{"formula": "rhombohedral manganese(III) sulfate", "sg": "R-3", "case": "at 300 K", "xc": "r2SCAN+U", "Λ_median of heat-carrying phonons [nm]": 30, "median group velocity of heat-carrying phonons [km s⁻¹]": 3.1, "median relaxation time of heat-carrying phonons [ps]": 8.1}
{"formula": "CaRu2C2", "sg": "Fddd", "xc": "DFT (r2SCAN)", "interband ε_2 at 0.5 eV": 22, "interband ε_2 at 0.75 eV": 31, "interband ε_2 at 1 eV": 12, "interband ε_2 at 1.25 eV": 15, "interband ε_2 at 1.5 eV": 16, "interband ε_2 at 2 eV": 20}
{"formula": "orthorhombic Ca6Au5", "sg": "Immm", "xc": "DFT (r2SCAN)", "interband ε_2 at 3 eV": 5.2, "interband ε_2 at 5 eV": 5.3}
{"formula": "monoclinic LaGa4Ge2", "sg": "C2", "xc": "DFT (r2SCAN)", "E_f [eV/atom]": -0.32}
{"formula": "trigonal Ni4B2S6O25", "sg": "P-3", "xc": "r2SCAN+U", "E_f [eV/atom]": -1.65}
{"formula": "NiP2TeO8", "sg": "P-1", "xc": "r2SCAN+U", "shear modulus μ [GPa]": 22.7, "modulus of elasticity in tension [GPa]": 50.5, "lateral contraction ratio ν": 0.11, "ρ [g/cm^3]": 3.89, "bulk modulus under hydrostatic loading [GPa]": 16.8, "universal anisotropy factor A_U": 2.1}
{"formula": "monoclinic AgHgPS4", "sg": "Pc", "xc": "hybrid DFT (HSE06)", "electronic contribution to the dielectric constant": 6.04, "refractive index n": 2.46, "optical anisotropy Δn": 0.073, "below-gap reflectance": 0.178, "electronic polarisability [Å³ per formula unit]": 23.4}
{"formula": "monoclinic cesium uranyl chloride", "sg": "C2/m", "xc": "r2SCAN+rVV10", "stiffness matrix element C46 [GPa]": -2.4}
{"formula": "monoclinic Cu2CdSiSe2S2", "sg": "C2", "case": "fluorine substitutional on sulfur, in the growth that favours it most", "xc": "r2SCAN with HSE06 band edges", "charge-state +1 formation energy (E_F at the VB maximum) [eV]": 0.55, "charge-state 0 formation energy (E_F at the VB maximum) [eV]": 2.37, "charge-state -1 formation energy (E_F at the VB maximum) [eV]": 3.72}
{"formula": "cubic lithium phosphate", "sg": "P-43n", "measured": "Li3PO4 (Pnma): volume = 9.85 Å³/atom (diffraction)", "xc": "DFT (r2SCAN)", "volume [Å^3/atom]": 9.5}
{"formula": "tetragonal Sr4PbCl10", "sg": "I4/m", "xc": "r2SCAN+rVV10", "mean Sr Bader volume [Å3]": 18.6, "mean Pb Bader volume [Å3]": 23.3, "mean Cl Bader volume [Å3]": 31.2}
{"formula": "rhombohedral K2MnGeF6", "sg": "R-3", "case": "aluminum substitutional on germanium, 1 in 4", "xc": "DFT (r2SCAN)", "remark": "doubtful", "energy of substitution [eV]": -3.21}